Compound, Space group, Case, Method, Remark, Result, experiment
cubic FeRhRuTi, F-43m, -, r²SCAN, -, electronic density of states at the Fermi level N(EF) 0.24 per eV per atom, -
HoMn2, P63/mmc, -, r²SCAN, -, electronic density of states at the Fermi level N(EF) 0.77 per eV per atom, -
monoclinic Ni8SnZn2, C2/m, -, r²SCAN, -, "resistivity × MFP, worst axis 13.1 ×10⁻¹⁶ Ω m²; current spin polarization 66 %", -
monoclinic ordered In0.125Al0.875N, Cm, "substitutional Dy impurity at the In site, in equilibrium with the phases into which the crystal would decompose", r2SCAN with HSE06 band edges, -, energy of formation for net charge +1 with the electron chemical potential at the VBM 1.00 eV; energy of formation for net charge 0 with the electron chemical potential at the VBM 1.60 eV, -
CdS4Sc2 thiospinel, -, holes, HSE06 + SOC, -, thermopower at 900 K for a doping level of 1e+18 cm⁻³ 723 μV/K; thermopower at 900 K for a doping level of 1e+19 cm⁻³ 524 μV/K; thermopower at 900 K for a doping level of 1e+20 cm⁻³ 329 μV/K; thermopower at 900 K for a doping level of 1e+21 cm⁻³ 148 μV/K, -
NiS(11-20) (R3m)/ZnTe(110) (F-43m) interface, -, -, r2SCAN+rVV10 with HSE06 band edges, this method failed a lab check: a barrier's change between two metals on one substrate, barrier height ΦBn 1.48 eV; barrier height ΦBp 0.56 eV, -
pyrochlore Lu2V2O7, Fd-3m, "Lu and V on each other's sites, charge: 0", r2SCAN+U, -, energy cost of swapping two nearby atoms 1.91 eV, -
cubic CaCoH6Li, F-43m, +2% biaxial strain in the (110) plane, PBE0, -, "theoretical direct gap Eg,dir 5.240 eV", -
trigonal GaLa2Ni4Si, P-3m1, -, r²SCAN, -, ratio of absorption cross-section to particle volume for a small sphere suspended in water at wavelengths of 400 to 700 nm 20 μm²/μm³; ratio of absorption cross-section to particle volume for a small sphere suspended in water at wavelengths of 700 to 1350 nm 6.4 μm²/μm³, -
monoclinic gadolinium titanate, C2/m, -, r²SCAN, -, conduction-band effective mass 9.20 mₑ, -
LaNiAs2, Cmcm, -, r²SCAN, -, electronic density of states at the Fermi level N(EF) 0.45 per eV per atom, -
orthorhombic BrClRa, Pnma, -, r2SCAN+rVV10, -, EFG Vzz (Ra) -9.44 ×10²¹ V/m²; quadrupole asymmetry parameter for radium 0.93; EFG Vzz (Br) -4.09 ×10²¹ V/m²; quadrupole asymmetry parameter for bromine 0.17; size of the Br NMR quadrupolar coupling CQ 30.5 MHz; highest-frequency Br NQR line 15.3 MHz, -
Sr2RhH5, I4mm, -, r²SCAN, -, distance between the nearest rhodium and hydrogen atoms 1.67 Å; distance between the nearest strontium and hydrogen atoms 2.67 Å, -
La2MnIr3Ge4, P-4m2, -, r²SCAN, -, EFG Vzz (La) 5.32 ×10²¹ V/m²; quadrupole asymmetry parameter for lanthanum 0.14; size of the La NMR quadrupolar coupling CQ 26.5 MHz; highest-frequency La NQR line 5.67 MHz; quadrupole asymmetry parameter for manganese 0.95, -
CaCuP, P63/mmc, -, HSE06 + SOC, -, intrinsic carrier conc. (T = 300 K) 9.1e+15 per cm³; intrinsic carrier conc. (T = 600 K) 1.5e+18 per cm³; intrinsic carrier conc. (T = 900 K) 1e+19 per cm³, -
monoclinic NiP2S6, C2, -, r2SCAN+rVV10 shifted to the HSE06 gap, -, theoretical absorption edge offset above Eg 0.14 eV; direct-transition absorption onset at α = 10 × 10⁴ cm⁻¹ 1.40 eV; absorption coefficient at 589 nm from direct transitions 41 per μm; ideal solar cell efficiency for a 0.5 μm thick absorber with direct absorption only 27.5 %, -
FeCo2Ga, Fm-3m, "+2.4% biaxial strain in the (001) plane, other dimensions held", HSE03, -, theoretical bandgap 0.0 eV, "unstrained FeCo2Ga (Fm-3m): band gap 0 eV (metallic, no gap)"
tetragonal GaMgPt4Sc2, P4/mmm, -, r²SCAN, -, density of states at the Fermi level with spin-orbit coupling 0.34 per eV per atom, -
W5Mo, P4/mmm, "(110) surface, 8.9 Å film", EAM (force field), -, surface energy per unit area 2.5 J/m2, -
rhombohedral Ca2MgNi9, R-3m, -, r²SCAN, -, 3d orbital population per Ni atom (occupied states) 8.9; DOS-weighted average of E − EF over occupied Ni 3d states -1.86 eV, -
"non-crystalline silicon-tellurium-selenium (39 at.% Si, 11 at.% Te and 50 at.% Se)", -, -, r2SCAN with HSE06's shift, a learned potential made the glass, n at 1550 nm 2.364, -
monoclinic ordered AlTa0.75Nb0.25O4, C2, -, HSE06, -, "theoretical direct gap Eg,dir 4.877 eV", -
In5Al3P8, Cm, -, MACE-MPA-0 (machine-learned potential), -, formation energy per atom -0.4 eV atom⁻¹, -
TiC(100) (Fm-3m)/SiO2(001) (P43212) junction, -, -, r2SCAN+rVV10, -, shortest distance across the interface 1.87 Å, -